Simulation summary

compound, space group, case, theory, remark, result, experiment
CaNb2O6, Pbcn, -, DFT-r2SCAN, -, calculated direct band gap 4.32 eV, -
Ga2Te5, Pnnm, -, DFT-HSE06, -, calculated direct band gap 1.52 eV, "Ga2Te5 (I4/m): smallest direct gap = 1.36 eV (film, optical absorption corrected for scattering)"
Cs2RbVF6, R-3m, -, DFT-HSE06, -, calculated direct band gap 3.73 eV, -
KUCl4, C2/c, -, DFT-HSE06, -, calculated direct band gap 0.85 eV, -
CsTlTe2, I4/mcm, -, DFT-HSE06, -, calculated direct band gap 1.51 eV, -
CsLi3Y2S5, Cmcm, -, DFT-HSE06, -, calculated direct band gap 3.66 eV; calculated Eg (with SOC) 3.50 eV, -
InV4Te8, F-43m, -, DFT-HSE06, -, calculated direct band gap 0.25 eV, -
CaCoTeO6, Cc, -, DFT-HSE06, -, calculated direct band gap 2.93 eV; calculated Eg (with SOC) 2.92 eV, -
RbErMgCl6, P-31c, -, DFT-HSE06, 4f levels left out, calculated direct band gap 6.95 eV, -
CsSn, I41/acd, -, DFT-HSE06, -, calculated direct band gap 1.14 eV; calculated Eg (with SOC) 1.13 eV; calculated lowest direct bandgap including spin-orbit interaction 1.13 eV, -
Ba6TeSe3S2, C2/m, -, DFT-HSE06, -, calculated direct band gap 2.59 eV; calculated Eg (with SOC) 2.35 eV; calculated lowest direct bandgap including spin-orbit interaction 2.40 eV, -
Ag(AsF6)F, Pnma, -, DFT-r2SCAN, -, calculated direct band gap 1.13 eV, -
Ga3Am(BO3)4, C2, -, DFT-r2SCAN, -, calculated direct band gap 0.83 eV; calculated Eg (with SOC) 0.60 eV, -
Zn2P2S6, C2/m, structure relaxed with r2SCAN+rVV10, CAM-B3LYP, -, calculated direct band gap 6.43 eV, -
Na2TlLaCl6, R3, -, DFT-HSE06, -, calculated direct band gap 5.45 eV; calculated Eg (with SOC) 5.16 eV; calculated lowest direct bandgap including spin-orbit interaction 5.16 eV, -
Ca2SnO4, Pbam, -, DFT-HSE06, -, calculated direct band gap 4.57 eV; calculated Eg (with SOC) 4.50 eV, band gap = 5.05 eV